## monoclinic Sb2AsS2(20-1)/orthorhombic Sb2S3(100)
r2SCAN+rVV10 with HSE06 band edges results
valence offset (film less substrate): 1.22 eV
conduction offset (film less substrate): 0.0376 eV

## Os4Hf3Sc (space group No. 229), spin-orbit: if heavy
the Boltzmann equation for a metal (r2SCAN, scaled by Ziman's formula, with PBEsol's spin-orbit correction) results
phonon-limited resistivity at 77 K by Ziman's formula in r2SCAN, with any correction for spin-orbit coupling: 0.62 μΩ cm

## Nb3Ir (space group Pm-3n)
PBEsol + spin-orbit coupling results
phonon energy below which half of the resistivity at 77 K lies: 17 meV

## PbLiCa (space group No. 139)
HSE06 results
lowest optical phonon at the zone centre (negative if imaginary): 38.48 cm⁻¹

## m-lanthanum niobate, La_Nb
r2SCAN with HSE06 band edges results
remark: further charges may be stable
zero phonon line (electron capture at charge -1): 4.02 eV
relaxation energy (electron capture at charge -1): 1.47 eV
mean phonon energy (electron capture at charge -1): 59 meV
lower bound on the Huang Rhys factor (electron capture at charge -1): 24.9
classical barrier to nonradiative capture (electron capture at charge -1): 1.10 eV
emission peak if radiative (electron capture at charge -1): 2.55 eV

## C15 Co2Sc
r²SCAN results
interband ε2 (3 eV): 13
interband ε2 (5 eV): 8.1

## Cu2MgI4 (space group P-42m)
r2SCAN+rVV10 results
electrons per atom (filled shells, Cu 3d): 9.9
band centre from the valence band top (filled shells, Cu 3d): -1.19 eV
electrons per atom (filled shells, I 5p): 5.5
band centre from the valence band top (filled shells, I 5p): -3.17 eV

## Nb2P4O15 (space group No. 4), mobile electrons
HSE06 + spin-orbit coupling results
remark: The electrons are so heavy that they may hop rather than move in bands, which the calculation assumes
Seebeck coefficient at 300 K (doping 1e+18 per cm³): -659 μV/K
Seebeck coefficient at 300 K (doping 1e+19 per cm³): -461 μV/K
Seebeck coefficient at 300 K (doping 1e+20 per cm³): -263 μV/K
Seebeck coefficient at 300 K (doping 1e+21 per cm³): -63 μV/K

## Fe2CdTlI8 (space group No. 1)
r2SCAN+U+rVV10 results
calculated band gap: 1.15 eV

## α-tantalum, +2.4% [111] uniaxial strain, lateral dimensions fixed
r2SCAN+SOC results
density of states within about 0.2 eV of the Fermi level: 1.361 states/eV per atom
mean Fermi velocity: 5.675 10⁵ m/s
Drude plasma energy (mean over directions): 8.427 eV
Drude plasma energy (in the basal plane): 8.434 eV
Drude plasma energy (along c): 8.414 eV
resistivity times mean free path, ρλ (mean over directions): 4.482 10⁻¹⁶ Ω m²
experimental value: unstrained Ta (Im-3m): plasma energy = 7.2 eV (295 K, Drude fit), plasma energy = 6.2 eV

## Ir2Rh4Ni3 (space group No. 12)
r²SCAN results
elastic constant (C44): 170 GPa
elastic constant (C55): 113 GPa
elastic constant (C66): 167 GPa
elastic constant (C15): 25.8 GPa
elastic constant (C25): 5.7 GPa
elastic constant (C35): -36.2 GPa

## Ga4HgSb4Te (space group No. 160)
r2SCAN+rVV10 results
electron density of states mass: 0.021 m_e
effective density of conduction states at 300 K: 7.9e+16 per cm³
distance to the next conduction band: 0.24 eV
hole mass: 0.31 m_e
hole density of states mass: 0.76 m_e
effective density of valence states at 300 K: 1.6e+19 per cm³

## HgPb2SeTe2 (space group No. 44)
HSE06 results
density of states within about 0.2 eV of the Fermi level: 0.200 states/eV per atom

## TaScCa2O6 (space group No. 11), at 600 kelvin
r²SCAN results
frequency below which heat is carried (50%): 76 cm-1
frequency below which heat is carried (90%): 336 cm-1

## AlInHf2C (space group No. 123)
r²SCAN results
resistivity times mean free path, ρλ (along c): 10.16 10⁻¹⁶ Ω m²

## V4MoMn3 (space group P4/mmm)
r²SCAN results
resistivity times mean free path along worst axis: 334 ×10⁻¹⁶ Ω m²

## Ca4Ag5Zn2 (space group P2/m)
r²SCAN results
plasma frequency: 4.69 eV
rms Fermi velocity: 6.57 ×10⁵ m/s
resistivity times mean free path: 15.8 ×10⁻¹⁶ Ω m²
lowest plasma frequency: 4.11 eV
highest plasma frequency: 5.10 eV
resistivity times mean free path along best axis: 14.2 ×10⁻¹⁶ Ω m²

## Ir2Ru3La8 (space group No. 12)
r²SCAN results
electrons per atom (filled shells, La 5d): 2.1
band centre from the Fermi level (filled shells, La 5d): -1.96 eV
electrons per atom (filled shells, La 4f): 0.2
band centre from the Fermi level (filled shells, La 4f): -1.78 eV
electrons per atom (filled shells, Ru 4d): 7.5
band centre from the Fermi level (filled shells, Ru 4d): -1.76 eV

## Pa2SrCs2O7 (space group No. 139)
r²SCAN results
electron mass (in the ab plane): 21 m_e
electron mass (along c): 47 m_e

## CrZnFrF6 (space group No. 74)
r2SCAN+U results
Curie Weiss temperature: -2.3 K

## Sc8C3OS3 (space group R-3m)
r²SCAN results
interband ε2 (3 eV): 7.2
interband ε2 (5 eV): 7.0

## SnTiSr2O6 (space group No. 12), mobile holes (h⁺)
HSE06 + spin-orbit coupling results
Seebeck coefficient at 600 K (doping 1e+18 per cm³): 784 μV/K
Seebeck coefficient at 600 K (doping 1e+19 per cm³): 586 μV/K
Seebeck coefficient at 600 K (doping 1e+20 per cm³): 389 μV/K
Seebeck coefficient at 600 K (doping 1e+21 per cm³): 200 μV/K

## GeSi7 (space group No. 25)
PET-OMAD-S (machine-learned potential) results
bulk modulus: 85 GPa

## CoCd2AgF8 (space group No. 65)
r2SCAN+U results
quadrupole coupling size (Co): 115 MHz
highest NQR line (Co): 22.3 MHz